DFT results

Task: estimate the r²SCAN result for ZnCo4Zr7As8 in P3m1.
Answer: formation energy from the elements -0.89 eV atom⁻¹

Task: estimate the r2SCAN+rVV10 result for a sheet of Ag2TcBr6 in R-3 (1 layer).
Answer: cleavage energy Ecl 0.28 J m⁻²

Task: estimate the r2SCAN+rVV10 with HSE06 band edges result for interstitial S (S_i) in InAsS3 in Cmc21 (growth conditions most conducive to defect formation).
Answer: defect formation enthalpy with the Fermi energy at midgap 0.96 eV

Task: estimate the r²SCAN result for Sr6Si2Bi in Immm.
Answer: mean atomic volume 36.2 Å³/atom

Q: What does r²SCAN give for MoCdTeO6 in P-421m?
A: The mean atomic volume is 14.2 Å³/atom.
In the lab, it shows a volume of 14.07 Å³/atom (293 K, diffraction).

Q: What does r²SCAN give for SrAg2SiTe4 in I222?
A: The ρ is 5.63 g/cm³, the decomposition energy (negative if stable) is 22 meV atom⁻¹ and the cohesive energy is 3.23 eV atom⁻¹.

Q: What does r2SCAN+rVV10 shifted to the HSE06 gap give for CeLa3Cs4S8 in R-3m?
A: The refractive index extrapolated to infinite wavelength is 1.99, the ion-clamped dielectric constant is 3.95, the n at 589 nm is 2.04, the long-wavelength refractive-index anisotropy is 0.062, the refractive-index anisotropy at 589 nm is 0.070 and the Vd is 28.

Task: estimate the r²SCAN result for Zn5PtIr in P4/mmm.
Answer: resistivity × MFP, worst axis 15.1 ×10⁻¹⁶ Ω m²